Ag1 Ge1 Mn2 Te4 [I$\bar{4}$2m, tetragonal] / r²SCAN+rVV10 / on-site magnetic moment m_Mn: 4.31 Bohr magnetons / on-site magnetic moment m_Ge: -0.04 Bohr magnetons / on-site magnetic moment m_Te: -0.05 Bohr magnetons
SnGe5 [P21], Sb substituting for Ge (site 5 of 5), 1 in 20 / PET-OMat-S (machine-learned potential) / substitution energy: 0.02 eV
transjordanite (dinickel phosphide) / optB88-vdW / volume per atom: 11.3 Å^3/atom [experiment: volume 11.17 Å³/atom (diffraction)]
Ir1 Si1 Sr2 [R3m, rhombohedral] / r²SCAN+rVV10 / G-modulus: 10.9 GPa / elastic modulus: 29.7 GPa / Poisson's ratio ν: 0.36 / crystal density: 5.30 g cm⁻³ / bulk modulus: 33.3 GPa / universal anisotropy factor A$_U$: 5.3
Y3Pd5Si [Imma] / r²SCAN / maximum ρλ over the transport axes: 38.9 ×10⁻¹⁶ Ω m²
Br4 Cl3 Rb3 Sn2 [Imm2, orthorhombic] / r²SCAN+rVV10 / c-axis electron effective mass: 0.18 m₀ / electron effective mass along the a axis: 0.62 m₀
Au1 Co1 Mn4 [P4$_2$/mmc, tetragonal], (110) surface / r²SCAN / vacuum work function: 4.51 eV
wolframite-type scandium niobate / HSE / calculated E$_{gap}$: 5.21 eV [experiment: optical gap 4.8 eV (from a fit with excitons, not a Tauc plot, at room temperature, by diffuse reflectance, on a powder)]
ordered LiGa$_{0.5}$Al$_{0.5}$Se$_2$ [I$\bar{4}$, tetragonal] / r²SCAN / E_above_hull: 1 meV atom⁻¹ / cohesive energy: 3.62 eV/atom / crystal density: 3.80 g cm⁻³
Heusler MnCo$_2$Sn, -3% biaxial strain in the (001) plane / GGA-PBEsol / wavenumber of the lowest-lying optical phonon at the Brillouin zone centre (negative if imaginary): 195.0 cm^-1
Cu1 La2 Mn1 O8 Sr2 [P4/mmm, tetragonal] / HSE / calculated E$_{gap}$: 0.00 eV
HfSe3 [P21/m] / r²SCAN+rVV10 (remark: without LO-TO splitting) / highest phonon wavenumber at q = 0 (without LO–TO splitting): 292 cm^-1 [experiment: highest zone-centre phonon 296 cm⁻¹ (type B, Ag diatomic stretching mode, Raman scattering)]
As4 Mo5 [I4/m, tetragonal] / r²SCAN / crystal density: 8.49 g cm⁻³ / decomposition energy ΔE$_d$ (compound minus competing phases): -74 meV atom⁻¹ / cohesive energy: 4.72 eV/atom / electronic density of states at the Fermi level N(E$_F$): 0.41 per eV per atom
Zr2Nb3CrN6 [P3m1], no spin / HSE / DOS near E$_F$ (about ±0.4 eV): 0.365 states/eV per atom
B4 Mg1 Mn2 W1 [Pmmm, orthorhombic], on the lattice of MgCrMn2B4 / PBEsol+DMFT / calculated E$_{gap}$: 0.00 eV
Mg1 Pt3 [I4/mmm, tetragonal] / r²SCAN / free-carrier plasma frequency: 4.04 eV / rms band velocity at the Fermi level: 3.49 ×10⁵ m/s / bulk resistivity × electron mean free path: 12.1 ×10⁻¹⁶ Ω m² / smallest principal plasma frequency: 2.69 eV / ω$_p$,max: 4.56 eV / ρλ product along the best axis: 9.37 ×10⁻¹⁶ Ω m²
Nb2 Sc1 Si1 [P4/mmm, tetragonal], on the lattice of ScNb2Al / PET-OMat-S (machine-learned potential) / wavenumber of the lowest-lying optical phonon at the Brillouin zone centre (negative if imaginary): 118.4 cm^-1
CsIO4 [Pnma] / r²SCAN / electron effective mass m*: 0.81 m₀
CaTi4(AsO4)6 [R-3], at 300 K / r²SCAN / phonon frequency at which cumulative κ$_{lat}$ reaches 50% of the total: 59 cm^-1 / phonon frequency at which cumulative κ$_{lat}$ reaches 90% of the total: 262 cm^-1
Cd1 Na2 O2 [P2$_1$/c, monoclinic] / r²SCAN / V$_{zz}$(Cd): -15.8 ×10²¹ V/m² / electric field gradient asymmetry η at the cadmium nucleus: 0.76
4H-silicon carbide, nearest-neighbor Si$_{\mathrm{C}}$–Al$_{\mathrm{Si}}$ pair / HSE (remark: Al_Si–Si_C(+5) may not be converged; Al_Si–Si_C(+4) may not be converged) / ε(+5/+4) − E$_v$: 0.03 eV / E$_c$ − ε(+5/+4): 3.11 eV
Al1 Cu1 Se4 Zn2 [I$\bar{4}$2m, tetragonal], mobile holes (h⁺) / HSE06 + spin-orbit coupling / absolute Seebeck coefficient S(T = 300 K) at doping level N = 1e+18 cm⁻³: 484 μV K⁻¹ / absolute Seebeck coefficient S(T = 300 K) at doping level N = 1e+19 cm⁻³: 296 μV K⁻¹ / absolute Seebeck coefficient S(T = 300 K) at doping level N = 1e+20 cm⁻³: 149 μV K⁻¹ / absolute Seebeck coefficient S(T = 300 K) at doping level N = 1e+21 cm⁻³: 62 μV K⁻¹
I4/mmm MoSi$_2$(001) contact to Pnma NdBO$_3$(101) / r²SCAN+rVV10 with HSE06 band edges (remark: this method failed a lab check: a barrier's change between two metals on one substrate; 4f levels left out) / electron barrier height: 2.89 eV / hole barrier height: 3.53 eV
germanium(IV) sulfate [C2/c, monoclinic], electrons in the conduction band / HSE06 + spin-orbit coupling / absolute Seebeck coefficient S(T = 600 K) at doping level N = 1e+18 cm⁻³: -607 μV K⁻¹ / absolute Seebeck coefficient S(T = 600 K) at doping level N = 1e+19 cm⁻³: -409 μV K⁻¹ / absolute Seebeck coefficient S(T = 600 K) at doping level N = 1e+20 cm⁻³: -222 μV K⁻¹ / absolute Seebeck coefficient S(T = 600 K) at doping level N = 1e+21 cm⁻³: -88 μV K⁻¹
Ca3 Cu1 Sr1 [P2$_1$/m, monoclinic] / r²SCAN / volume per atom: 38.8 Å^3/atom
Ga4 O15 Sr6 Y2 [C2, monoclinic], Y$_{\mathrm{Ga}}$ center, site 4c at 0.01 0.51 0.23 / r²SCAN with HSE06 band edges / 0–0 transition energy for electron capture starting from charge state +1: 3.82 eV / relaxation energy for electron capture in charge state +1: 1.48 eV / mean phonon energy E$_{ph}$ for capture of an electron by the +1 charge state: 52 meV / lower-bound Huang-Rhys factor for capture of an electron by the defect with charge +1: 28.5 / classical barrier for nonradiative electron capture in the +1 charge state: 0.93 eV / emission peak energy for radiative electron capture in charge state +1: 2.34 eV
Fm$\bar{3}$m Mg$_2$Si(111)/F$\bar{4}$3m AlP(110) / r²SCAN+rVV10 / work of separation W$_{sep}$: 0.86 J/m^2 / shortest film–substrate distance: 2.44 Å / interface dipole potential: -1.69 eV
Co1 Cr1 Ir2 [Cmcm, orthorhombic] / r²SCAN / Curie transition temperature: 1360 K / T$_{ord}$ (mean field): 1640 K / Curie–Weiss temperature: -832 K / bandwidth of the spin-wave dispersion: 556 meV
Ag1 Cr1 F1 O3 [C2/m, monoclinic] / HSE / high-frequency dielectric constant ε$_∞$: 3.56 / index of refraction (n): 1.89 / n$_{max}$ − n$_{min}$: 0.281 / optical reflectivity at photon energies below E$_g$: 0.094 / electronic contribution to the polarizability: 9.69 Å³ per formula unit
Ca2 La1 Zn6 [P6/mmm, hexagonal] / r²SCAN / V$_{zz}$(Ca): -0.46 ×10²¹ V/m² / electric field gradient asymmetry η at the calcium nucleus: 0.00 / magnitude of C$_Q$(Ca): 0.453 MHz / Ca NQR frequency ν$_{NQR}$ (highest line): 0.097 MHz / V$_{zz}$(La): -7.27 ×10²¹ V/m² / electric field gradient asymmetry η at the lanthanum nucleus: 0.00
F9 O2 Rb1 Re2 [P2/c, monoclinic] / r²SCAN+rVV10 / effective mass of electrons along the crystallographic b axis: 20 m₀ / electron effective mass along a direction 3° from [100]: 30 m₀
La3Si2N3O4 [I-4m2] / MACE-MPA-0 (machine-learned potential) / wavenumber of the lowest-lying optical phonon at the Brillouin zone centre (negative if imaginary): 91.32 cm^-1